melt-quenched amorphous Si0.51B0.25Zn0.24O1.635 by r²SCAN+rVV10 (remark: a learned potential made the glass; the cells have voids) => longitudinal acoustic velocity 4.71 km/s, transverse sound speed cT 2.72 km/s
cubic NiO by vdW-DF3-opt2 => longitudinal elastic wave velocity 6.72 km/s, S-wave velocity VS 3.36 km/s, θD 533 K; vs observed: longitudinal speed of sound 6.6 km/s (293 K), transverse speed of sound 3.68 km/s (293 K), Debye temperature 595 K (single crystal, calorimetric, low-temperature specific heat)